Calculated properties

## orthorhombic Ni5Pt3 (Cmmm, No. 65)
r²SCAN with spin–orbit coupling results
spin-only saturation magnetization μ₀M_s: 0.64 T

## NbMo2Fe9 (R-3m)
r²SCAN with spin–orbit coupling results
spin-only saturation magnetization μ₀M_s: 1.59 T

## orthorhombic Ni13Pt3 (Amm2, No. 38)
r²SCAN with spin–orbit coupling results
spin-only saturation magnetization μ₀M_s: 0.70 T

## tetragonal CrNi5Pd2 (I4/mmm, No. 139)
r²SCAN with spin–orbit coupling results
spin-only saturation magnetization μ₀M_s: 0.67 T

## orthorhombic Al6Co5Cr (Cmmm, No. 65)
r²SCAN with spin–orbit coupling results
spin-only saturation magnetization μ₀M_s: 0.33 T

## FePd6Al (Cmmm)
r²SCAN with spin–orbit coupling results
spin-only saturation magnetization μ₀M_s: 0.43 T

## tetragonal CrPd3Pt4 (I4/mmm, No. 139)
r²SCAN with spin–orbit coupling results
spin-only saturation magnetization μ₀M_s: 0.32 T

## rhombohedral Al3Co8Cr4Ge (R-3m, No. 166)
r²SCAN with spin–orbit coupling results
spin-only saturation magnetization μ₀M_s: 0.83 T

## tetragonal Co2Fe5 (I4/mmm, No. 139)
r²SCAN with spin–orbit coupling results
spin-only saturation magnetization μ₀M_s: 2.48 T

## monoclinic Au2InMn (P2/m, No. 10)
r²SCAN with spin–orbit coupling results
spin-only saturation magnetization μ₀M_s: 0.69 T

## tetragonal Al2CoPd (P4/mmm, No. 123)
r²SCAN with spin–orbit coupling results
spin-only saturation magnetization μ₀M_s: 0.25 T

## cubic Fe4GaTi (F-43m, No. 216)
r²SCAN with spin–orbit coupling results
spin-only saturation magnetization μ₀M_s: 1.09 T

## hexagonal NiPd5 (P-62m, No. 189)
r²SCAN with spin–orbit coupling results
spin-only saturation magnetization μ₀M_s: 0.35 T

## rhombohedral CrV4 (R-3m, No. 166)
r²SCAN with spin–orbit coupling results
spin-only saturation magnetization μ₀M_s: 0.25 T

## tetragonal Fe5Pt4 (I4/mmm, No. 139)
r²SCAN with spin–orbit coupling results
spin-only saturation magnetization μ₀M_s: 1.57 T

## Fe5Pt (Cmmm)
r²SCAN with spin–orbit coupling results
spin-only saturation magnetization μ₀M_s: 2.26 T

## monoclinic CoGePt (P21/m, No. 11)
r²SCAN with spin–orbit coupling results
spin-only saturation magnetization μ₀M_s: 0.40 T

## orthorhombic GaNi3V2 (Cmmm, No. 65)
r²SCAN with spin–orbit coupling results
spin-only saturation magnetization μ₀M_s: 0.69 T

## tetragonal Cr2GePt9 (P4/mmm, No. 123)
r²SCAN with spin–orbit coupling results
spin-only saturation magnetization μ₀M_s: 0.42 T

## Ta6Fe5Rh (Immm)
r²SCAN with spin–orbit coupling results
spin-only saturation magnetization μ₀M_s: 0.42 T

## tetragonal CrMo2Rh9 (P4/mmm, No. 123)
r²SCAN with spin–orbit coupling results
spin-only saturation magnetization μ₀M_s: 0.19 T

## cubic Fe4MgZr (F-43m, No. 216)
r²SCAN with spin–orbit coupling results
spin-only saturation magnetization μ₀M_s: 1.07 T

## trigonal FeGe3Mn4 (P-31m, No. 162)
r²SCAN with spin–orbit coupling results
spin-only saturation magnetization μ₀M_s: 1.58 T
measured: Mn0.8Fe0.2Ge0.6 (alloy, P63/mcm): saturation moment per atom 1.312 μB (Sucksmith balance)

## tetragonal Cu2MnNi (I-4m2, No. 119)
r²SCAN with spin–orbit coupling results
spin-only saturation magnetization μ₀M_s: 1.08 T

## FeNi6Rh (P-6m2)
r²SCAN with spin–orbit coupling results
spin-only saturation magnetization μ₀M_s: 1.15 T

## monoclinic MgO8V4 (Pm, No. 6)
r²SCAN with spin–orbit coupling results
spin-only saturation magnetization μ₀M_s: 0.51 T

## monoclinic Cr3S6Tl2 (C2/m, No. 12)
r²SCAN with spin–orbit coupling results
spin-only saturation magnetization μ₀M_s: 0.41 T

## Fe4Pt5 (I4/mmm)
r²SCAN with spin–orbit coupling results
spin-only saturation magnetization μ₀M_s: 1.36 T

## BaMn2Al9 (P6/mmm)
r²SCAN with spin–orbit coupling results
spin-only saturation magnetization μ₀M_s: 0.19 T

## FeCoIrZn (F-43m)
r²SCAN with spin–orbit coupling results
spin-only saturation magnetization μ₀M_s: 1.13 T

## rhombohedral F6SiV (R-3, No. 148)
r²SCAN with spin–orbit coupling results
spin-only saturation magnetization μ₀M_s: 0.38 T

## tetragonal CrGeO6Sn (P42nm, No. 102)
r²SCAN with spin–orbit coupling results
spin-only saturation magnetization μ₀M_s: 0.25 T